First-principles data

Calculations on Bi(0001) on CoSi(001) (FeSi structure) with r2SCAN+rVV10 yield a W_sep of 1.09 J/m^2, an equilibrium contact angle of 0 ° and an interfacial separation of 2.28 angstrom.
Calculations on gamma-TaNO (-2.4% (001) biaxial strain) with HSE06+BSE yield a binding energy Eb of the lowest-energy direct exciton of 0.288 eV, an energy of the first bright exciton of 3.385 eV and a refractive index at λ = 589 nm from the Bethe–Salpeter equation of 2.719.
Calculations on NaGeSbO₅ (C2/c, No. 15) with r2SCAN shifted to the HSE06 gap yield a long-wavelength refractive index of 1.77, an ion-clamped dielectric constant of 3.13, an optical constant n at 589 nm of 1.80, a zero-frequency electronic birefringence Δn(0) of 0.019, a refractive-index anisotropy at 589 nm of 0.020 and a V-number of 41.
With MS0, we obtain for Li₆PO₅I (F-43m, No. 216) (+3% (001) biaxial strain) a volume of 11.6 Å³/atom.
With r2SCAN, we obtain for MoFe₂Rh₅ (I4/mmm, No. 139) a lightness in the CIE L*a*b* color space of 88, an a* of 0.00, a CIE 1976 b* coordinate of 1 and a chroma C* of 1.
With r2SCAN, we obtain for Y₄PdZn (F-43m, No. 216) an average partial charge on yttrium by Bader partitioning of 1.13 e, an average partial charge on palladium by Bader partitioning of -2.47 e and an average partial charge on zinc by Bader partitioning of -1.66 e.
Calculations on S on C's site next to S on C's site in C (Fd-3m) with HSE06 (remark: S_C–S_C(+3) may not be converged) yield a complex binding energy (positive = bound) for p-type limit, EF = Ev of -4.53 eV.
With PBEsol+D3(BJ), we obtain for Sr₂AuO₄ (I4/mmm, No. 139) a softest optical mode frequency at q = 0 (negative if unstable) of 75.44 cm-1.
With r2SCAN with spin–orbit coupling, we obtain for Hf₂FeCo (P4/mmm, No. 123) an iron orbital moment m_orb for S ∥ c of 0.019 μ_B, a cobalt orbital moment m_orb for S ∥ c of 0.059 μ_B, a Fe orbital moment for magnetization along the a axis of 0.019 μ_B and a Co orbital moment for magnetization along the a axis of 0.060 μ_B.
With r2SCAN with HSE06 band edges, we obtain for Ga vacancy in GaAlP2 (P-4m2) (in the growth that favours it most) (remark: further charges may be stable) an E_f(q = +3, EF = E_VBM) of 1.50 eV, an E_f(q = +2, EF = E_VBM) of 2.11 eV, an E_f(q = +1, EF = E_VBM) of 2.59 eV, an E_f(q = 0, EF = E_VBM) of 3.82 eV, an E_f(q = -1, EF = E_VBM) of 4.57 eV and an E_f(q = -2, EF = E_VBM) of 5.80 eV.
Experimentally, CuBr (F-43m) has a formation enthalpy of -0.5421 eV/atom (sphalerite). Calculations on γ-CuBr (F-43m) with HSE06+D3 yield an E_f of -0.39 eV per atom.
With r2SCAN+rVV10, we obtain for CdAlI₄ (P-1, No. 2) an occupation n_4d per Cd atom of 10, a cadmium 4d band centre (filled states only, valence band top at zero) of -7.56 eV, an occupation n_3p per Al atom of 1.8, an occupation n_5p per I atom of 5.3 and an iodine 5p band centre (filled states only, valence band top at zero) of -1.78 eV.
With r2SCAN, we obtain for WRh₆Sn (P4/mmm, No. 123) a volume of 14.6 Å³/atom.
Calculations on LiNb2O5 (P-1) with HSE06 yield a calculated min. direct gap of 1.40 eV.
In experiments on Pt3Te4 (R-3m), the resistivity is 26 μΩ cm (trigonal layered mitrofanovite, single crystal, in the basal plane, 295 K, four-point probe). With PBEsol with spin–orbit coupling, we obtain for mitrofanovite Pt₃Te₄ (R-3m, No. 166) a bulk resistivity at room temperature of 17.0 uOhm cm.
Calculations on Ba4Zr3PbO12 (Im-3m) (+1.6% uniaxial strain along [111], other dimensions held) with HSE06 yield a calculated smallest direct gap of 3.838 eV, a strain energy per atom of 3.151 meV atom⁻¹ and an applied uniaxial stress (σ > 0 for tension) of 4.177 GPa.